Computed values

DFT-r2SCAN gives La2PtZn (P21/m, #11) a volume per atom of 26.4 Å³/atom.
OFR2 gives cubic CoSe2 (Pa-3) a volume per atom of 16.3 Å³/atom. As measured, CoSe2 (Pa-3) has a volume of 16.76 Å³/atom (diffraction).